Computed values

Compound	Symmetry	Method	Result	measured
ReO3-type scandium fluoride	-	optB86b-vdW	shear modulus of a randomly oriented polycrystal 42.1 GPa; Young's modulus of a randomly oriented polycrystal 110 GPa; isotropic Poisson's ratio 0.304; C11 245 GPa; C12 17.9 GPa; C13 17.9 GPa	-
HoPO$_4$ (holmium phosphate)	I4$_1$/amd	AM05	shear modulus of a randomly oriented polycrystal 66.0 GPa; Young's modulus of a randomly oriented polycrystal 172 GPa; isotropic Poisson's ratio 0.305; C11 270 GPa; C12 30.1 GPa; C13 98.8 GPa	Young's modulus = 170 GPa (polycrystal, 98% dense), Poisson's ratio = 0.299 (polycrystal, 98% dense)
body-centered orthorhombic beryllium hydride	-	PBE0	shear modulus of a randomly oriented polycrystal 25.8 GPa; Young's modulus of a randomly oriented polycrystal 57.6 GPa; isotropic Poisson's ratio 0.117; C11 46.3 GPa; C12 0.3 GPa; C13 1.9 GPa	-
Li$_2$GeO$_3$ (lithium metagermanate)	Cmc2$_1$	DFT (PBE)	shear modulus of a randomly oriented polycrystal 41.7 GPa; Young's modulus of a randomly oriented polycrystal 104 GPa; isotropic Poisson's ratio 0.244; C11 125 GPa; C12 40.1 GPa; C13 41.5 GPa	-
gamma-TiAl	P4/mmm	revPBE+D3	shear modulus of a randomly oriented polycrystal 80.5 GPa; Young's modulus of a randomly oriented polycrystal 200 GPa; isotropic Poisson's ratio 0.241; C11 230 GPa; C12 59.4 GPa; C13 97.4 GPa	TiAl (L1_0, P4/mmm): Young's modulus = 173 GPa (298 K); TiAl (γ, P4/mmm): shear modulus = 70.1 GPa, Poisson's ratio = 0.238
hcp Ho	P63/mmc	rVV10	shear modulus of a randomly oriented polycrystal 27.6 GPa; Young's modulus of a randomly oriented polycrystal 68.8 GPa; isotropic Poisson's ratio 0.244; C11 79.2 GPa; C12 24.4 GPa; C13 26.6 GPa	shear modulus = 26.3 GPa (CRC handbook value), Young's modulus = 67.1 GPa (293 K), Poisson's ratio = 0.255 (derived from other measured elastic data), C11 = 76.5 GPa (hexagonal, single crystal, 298 K), C12 = 26 GPa (α, hcp, single crystal, 300 K, adiabatic), C13 = 21 GPa (hexagonal, single crystal, 298 K)
rutile iron(II) fluoride	-	revPBE	shear modulus of a randomly oriented polycrystal 30.0 GPa; Young's modulus of a randomly oriented polycrystal 80.5 GPa; isotropic Poisson's ratio 0.340; C11 104 GPa; C12 73.2 GPa; C13 68.6 GPa	C11 = 126.5 GPa (1.5 K), C12 = 98.7 GPa (at 1.5 K), C13 = 93.04 GPa (1.5 K)
pyrite-type manganese disulfide	-	BEEF-vdW	shear modulus of a randomly oriented polycrystal 33.3 GPa; Young's modulus of a randomly oriented polycrystal 83.2 GPa; isotropic Poisson's ratio 0.248; C11 99.5 GPa; C12 32.8 GPa; C13 32.8 GPa	-
Ca$_2$CuO$_3$ (dicalcium cuprate)	Immm	vdW-DF3-opt2	shear modulus of a randomly oriented polycrystal 67.9 GPa; Young's modulus of a randomly oriented polycrystal 172 GPa; isotropic Poisson's ratio 0.264; C11 186 GPa; C12 36.1 GPa; C13 48.9 GPa	-
BaMgF4	Cmc21	optB86b-vdW	shear modulus of a randomly oriented polycrystal 32.0 GPa; Young's modulus of a randomly oriented polycrystal 81.4 GPa; isotropic Poisson's ratio 0.271; C11 136 GPa; C12 35.0 GPa; C13 63.9 GPa	shear modulus = 33.18 GPa (orthorhombic, 293 K, Hill average of measured single-crystal constants, ultrasonic pulse), Poisson's ratio = 0.269 (orthorhombic, 293 K, Hill average of measured single-crystal constants, ultrasonic pulse)
Eu	Im-3m	r2SCAN+D3	shear modulus of a randomly oriented polycrystal 10.0 GPa; Young's modulus of a randomly oriented polycrystal 24.9 GPa; isotropic Poisson's ratio 0.241	Eu (bcc, Im-3m): shear modulus = 7.9 GPa (300 K), Young's modulus = 18.2 GPa (298 K), Poisson's ratio = 0.167
cubic yttrium oxide	-	BLYP	shear modulus of a randomly oriented polycrystal 62.5 GPa; Young's modulus of a randomly oriented polycrystal 162 GPa; isotropic Poisson's ratio 0.295; C11 203 GPa; C12 95.8 GPa; C13 95.8 GPa	shear modulus = 65 GPa, Young's modulus = 175 GPa (298 K), Poisson's ratio = 0.298 (293 K), C11 = 233 GPa (cubic, single crystal, 298 K), C12 = 112.4 GPa (single crystal, 295 K, Brillouin spectroscopy)
hcp Zn	P63/mmc	rVV10	shear modulus of a randomly oriented polycrystal 31.8 GPa; Young's modulus of a randomly oriented polycrystal 79.8 GPa; isotropic Poisson's ratio 0.256; C11 169 GPa; C12 47.6 GPa	shear modulus = 40 GPa (hcp), Young's modulus = 97 GPa (hcp, polycrystal), Poisson's ratio = 0.249 (hcp, polycrystal, 293 K), C11 = 163.7 GPa (single crystal, 300 K), C12 = 36.4 GPa (single crystal, 300 K)
elpasolite cesium silver bismuth bromide	-	PBE0	shear modulus of a randomly oriented polycrystal 7.84 GPa; Young's modulus of a randomly oriented polycrystal 21.0 GPa; isotropic Poisson's ratio 0.337; C11 33.9 GPa; C12 15.1 GPa; C13 15.1 GPa	Young's modulus = 22.6 GPa, C11 = 44.52 GPa (single crystal, inelastic X-ray scattering), C12 = 17.63 GPa (single crystal, inelastic X-ray scattering)
InTi$_2$C MAX phase	-	vdW-DF-cx	shear modulus of a randomly oriented polycrystal 104 GPa; Young's modulus of a randomly oriented polycrystal 251 GPa; isotropic Poisson's ratio 0.200; C11 301 GPa; C12 72.1 GPa; C13 61.4 GPa	-
rock-salt rubidium chloride	-	HSE06 hybrid DFT	shear modulus of a randomly oriented polycrystal 8.05 GPa; Young's modulus of a randomly oriented polycrystal 20.5 GPa; isotropic Poisson's ratio 0.274; C11 34.2 GPa; C12 5.6 GPa; C13 5.6 GPa	shear modulus = 7.61 GPa (rock salt, 298 K, Hill average from single-crystal stiffnesses, ultrasonic pulse), Young's modulus = 19.73 GPa (NaCl structure, polycrystal, 298 K, Voigt-Reuss-Hill average of single-crystal constants, from single-crystal elastic constants), Poisson's ratio = 0.3 (polycrystal, 298 K), C11 = 36.45 GPa (rock salt, single crystal), C12 = 6.1 GPa (rock salt, single crystal)